| crystal | symmetry | theory | V/N [A^3/atom] | expt. |
|---|---|---|---|---|
| CuYO₃ | R3̄c | GGA-PBEsol | 10.5 | - |
| BaSF | C2/m | GGA-PBEsol | 22.1 | volume 22.68 Å³/atom (293 K, diffraction) |